Computed values

1. Sr(001) in contact with W-terminated tungsten carbide-type WC(0001): r²SCAN+rVV10 work of separation 1.81 J m-2, work of adhesion Wad (at most 2γ_metal) 0.84 J m-2, contact angle 0 deg, vertical distance across the interface 2.98 angstrom
2. rhombohedral Ca4AuInPb2 (R-3m): r²SCAN unscreened intraband plasma energy 1.71 eV, lowest bare plasma energy over all polarisations 1.64 eV, ħω of the lowest plasmon 11.61 eV, negative of the ratio of the real to the imaginary part of the permittivity at 633 nm 1.3, solar absorptance αs (opaque) 29 %, T_lum (film thickness 10 nm) 41 %
3. monoclinic Ca2Ir2Ge (C2/c): r²SCAN Bader volume averaged over Ca sites 13.8 Å3, Bader volume averaged over Ir sites 28.2 Å3, Bader volume averaged over Ge sites 19.9 Å3
4. V3NiN (Pm-3m), on the lattice of V3PtN: r²SCAN magnetization M 0.6 Bohr magnetons per atom
5. Sc3IrCu2Al3 (P-62m): r²SCAN wavelength of the reflectance dip 420 nm, dip reflectance 39 %
6. orthorhombic Pd8Cu2S (Immm): r²SCAN real part of the dielectric function at 633 nm -5.5, ε2 at 633 nm 18
7. orthorhombic Rh3Ag (Cmmm), constrained to the Pd3Ag lattice: r²SCAN DOS within ~0.2 eV of EF 1.764 states/eV per atom, mean Fermi speed 3.003 10⁵ m/s, unscreened plasma energy averaged over polarisation directions 6.269 eV, orientation-averaged ρλ product 5.322 10⁻¹⁶ Ω m²
8. monoclinic Cr3Mo2O12 (Cm): r²SCAN+U cell volume per atom 11 Å³ per atom
9. YNbRh2Bi2 (Pmn21), at 600 K: r²SCAN lattice thermal conductivity (kL) 2.9 W m-1 K-1, isotopically pure lattice thermal conductivity 2.9 W m-1 K-1, lattice thermal conductivity including grain-boundary scattering (100 nm grains) 2.0 W m-1 K-1, phonon thermal diffusivity 1.6 mm²/s, CV 1.83 MJ/(m³ K), anharmonic linewidth/frequency (heat-capacity-weighted, %) 1.5
10. cubic BaZr3O4F6 (Fm-3m): r²SCAN K/G 2.35, longitudinal sound velocity 6.71 km s⁻¹, shear wave velocity 3.50 km s⁻¹, mean sound velocity vm 3.91 km s⁻¹, Debye temperature 509 K, κL,min 1.5 W m-1 K-1
11. VAgAu6 (P4/mmm): r²SCAN EFG Vzz (V) 2.04 ×10²¹ V/m², EFG asymmetry parameter η at the V site 0.00, absolute value of the nuclear quadrupole coupling constant of vanadium 2.56 MHz, highest V NQR frequency 0.549 MHz, EFG Vzz (Ag) 0.84 ×10²¹ V/m², EFG asymmetry parameter η at the Ag site 0.00
12. orthorhombic Ti2MoN3 (Immm), 6 GPa: LAK DOS within ~0.2 eV of EF 0.397 states/eV per atom
13. TiAl3(112) deposited on AlInN2(010) [wurtzite (10-10)]: r²SCAN+rVV10 (remark: this method failed a lab check: work of separation) work of separation 2.30 J m-2
14. orthorhombic CuMnTiS4 (Imma): r²SCAN spontaneous magnetization 0.37 T, Fermi-level spin polarization 94 %
15. orthorhombic MgCd3Te4 (Amm2): r²SCAN+rVV10 formation energy per atom -0.6 eV atom⁻¹
16. I4/mmm WSi2(110) on F-43m AlSb(111)B, fit 3: r²SCAN+rVV10 shortest distance across the interface 2.36 angstrom, interface dipole barrier 0.394 eV
17. monoclinic KAu(N3)4 (C2/c): r²SCAN hole effective mass at 11 degrees from the crystallographic a direction 4.3 m₀, hole effective mass along b 6.7 m₀, hole effective mass at 11° from the c* axis 13 m₀
18. Ca3Co2O6 (C2/c): r²SCAN+U bulk modulus K 124 GPa; vs observed: Ca3Co2O6 (R-3c): bulk modulus 154 GPa (powder, 295 K, synchrotron XRD in a diamond anvil cell to 32 GPa)
19. tetragonal Ti5Se4 (I4/m): r²SCAN RMS Fermi velocity vF,rms 1.79 10⁵ m/s, plasma frequency ωp along a 1.45 eV, ħω_p,b 1.45 eV, ωp,c 1.40 eV
20. tetragonal Nb2CrPd9 (P4/mmm): r²SCAN + spin-orbit coupling orbital moment per Nb atom (M ∥ c) -0.008 μ_B, orbital magnetic moment of niobium with spins along the a axis -0.009 μ_B
21. cubic potassium hexafluoromolybdate(III) (Fm-3m): r²SCAN+U cell volume per atom 18 Å³ per atom
22. W3Si4 (I4/mmm): r²SCAN Fermi-level density of states 0.15 per eV per atom
23. orthorhombic SrCu2GeSe4 (Ama2), Sr_Cu center: r²SCAN with HSE06 band edges (remark: further charges may be stable) ε(+/-) − Ev 1.60 eV, Ec − ε(+/-) 0.10 eV
24. Co2Sn2Ge (P-3m1): r²SCAN lowest optical-branch frequency at the BZ center (negative for an imaginary mode) 93.62 cm^-1